{"formula": "PdF3", "sg": "R-3c", "xc": "r2SCAN", "magnetic moment [μB/atom]": 0.25, "measured": "PdF3 (LiSbF6 type, R-3): saturation moment per atom 0.225 μB (4.2 K, magnetization vs 1/H)"}
{"formula": "CsB3O5", "sg": "P212121", "case": "temperature: 300", "xc": "Boltzmann equation in PBEsol", "mean lattice thermal conductivity at 300 K by the Boltzmann equation in PBEsol [W/(m K)]": 1.14, "lattice thermal conductivity in its worst direction at 300 K by the Boltzmann equation in PBEsol [W/(m K)]": 0.79, "ratio of the best direction's lattice thermal conductivity to the worst's at 300 K by the Boltzmann equation in PBEsol": 1.91, "mean width of the phonons, as a share of their frequency, at 300 K by the Boltzmann equation in PBEsol [%]": 4.3, "share of the lattice thermal conductivity that is tunnelling between modes at 300 K by the Boltzmann equation in PBEsol [%]": 31}
{"formula": "ScGaN2", "sg": "R3m", "xc": "CHGNet 0.3.0 (machine-learned potential)", "lowest optical phonon at the zone centre (negative if imaginary) [cm⁻¹]": 100.2}
{"formula": "Re2Nb", "sg": "P-3m1", "xc": "PET-OMAD-S (machine-learned potential)", "elastic constant C44 [GPa]": 85.36, "Poisson's ratio (Hill average)": 0.360, "longitudinal speed of sound in a polycrystal [km/s]": 4.966, "transverse speed of sound in a polycrystal [km/s]": 2.321, "elastic Debye temperature [K]": 312.3}
{"formula": "AlCo2Ta", "sg": "P4/mmm", "xc": "EAM (force field)", "remark": "doubtful: it relaxed to a cell whose proportions differ from the given one's by over 8%", "volume [Å³/atom]": 14.1}
{"formula": "SrAg4As2", "sg": "R-3m", "xc": "PBE", "volume [Å³/atom]": 21.4}
{"formula": "Ga2Co3La", "sg": "P6/mmm", "xc": "r2SCAN", "largest atomic moment [μB]": 1.44, "magnetisation [T]": 0.00, "size of the spin polarisation at Fermi level [%]": 0.0, "lead of parallel spins over the best other order [meV per magnetic atom]": -23.1}
{"formula": "In2Eu", "sg": "Imma", "xc": "PBE", "largest atomic moment [μB]": 6.90, "magnetisation [T]": 0.97, "size of the spin polarisation at Fermi level [%]": 48, "lead of parallel spins over the best other order [meV per magnetic atom]": 9}
{"formula": "GaCaGe", "sg": "P63/mmc", "xc": "r2SCAN", "volume [Å³/atom]": 22.1, "measured": "volume 22.31 Å³/atom (diffraction)"}
{"formula": "ScAgTl2Cl6", "sg": "C2/m", "xc": "r²SCAN+rVV10", "density [g/cm³]": 4.91, "energy above competing phases [meV/atom]": 1, "cohesive energy [eV/atom]": 3.65}
{"formula": "Rb3AlO3", "sg": "C2/m", "xc": "r²SCAN+rVV10", "shear modulus [GPa]": 15, "Young's modulus [GPa]": 42}
{"formula": "B2AsSb", "sg": "P-4m2", "case": "+2.4% biaxial strain in the (001) plane", "xc": "PET-MAD-S 1.6 (machine-learned potential)", "energy relative to the unstrained cell [meV/atom]": 12.93, "mean in-plane stress, positive in tension [GPa]": 5.276}
{"formula": "TaHfCsO5", "sg": "C2/m", "xc": "PBEsol", "density [g/cm³]": 7.23}
{"formula": "Pt4NiLa", "sg": "P-6m2", "xc": "the RPA on formation and cohesion (on PBEsol's orbitals)", "formation energy by the RPA [eV per atom]": -0.69}
{"formula": "FeCu6O8", "sg": "Fm-3m", "xc": "r2SCAN", "density [g/cm³]": 5.10, "energy above competing phases [meV/atom]": 50, "cohesive energy [eV/atom]": 4.23, "states at Fermi level [per eV per atom]": 0.07}
{"formula": "Ti2FeNaO6", "sg": "Amm2", "xc": "r2SCAN", "largest atomic moment [μB]": 3.60, "magnetisation [T]": 0.00, "lead of parallel spins over the best other order [meV per magnetic atom]": -224}